DFT results

Formula & Space group & System & Method & Theoretical smallest direct gap [eV] & measured \\
\hline
antifluorite Mg2Ge & Fm-3m & (110) surface, 13.5 Å film & DFT-HSE06 & 0.865 & bulk Mg2Ge (Fm-3m): smallest direct gap = 1.64 eV \\
SrO2 & Cmcm & - & DFT-HSE06 & 4.792 & - \\
Al$_2$PbS$_4$ & I422 & - & DFT-HSE06 & 3.223 & - \\
Cs3PS3 & R3m & -1.5% uniaxial strain along [1-100] & DD-RSH-CAM & 4.431 & - \\
CaAl2Si2-type BaCd2As2 & P-3m1 & at 2 GPa & r²SCANh & 1.276 & BaCd2As2 (P-3m1) at ambient pressure: band gap = 0.73 eV (powder, photoluminescence) \\
C$_8$H$_{14}$O$_6$Te$_2$ & P-1 & - & B3LYP+SOC & 5.496 & - \\
RbNbTe2 & P-6m2 & - & DFT-HSE06 & 0.881 & - \\
TeSeO6 & R-3 & -1.2% uniaxial strain along [0001] & rev-vdW-DF2 & 0.665 & - \\